Computed values

compound; space group; system; functional; computed band gap [eV]; experiment
AuCdSn; No. 164; -; r2SCAN meta-GGA; 0.00; -
KCrS2; R-3m; -; r2SCAN meta-GGA; 1.83; -
Ga2O3; No. 164; -; r2SCAN+rVV10; 2.97; Ga2O3 (β, C2/m): band gap = 5.0 eV
cubic BAs; -; under an applied pressure of 10 GPa; GW (G0W0 from PBEsol); 1.69; BAs (cubic (zinc blende), F-43m) at ambient pressure: band gap = 1.82 eV (single crystal, 300 K, UV-visible absorption)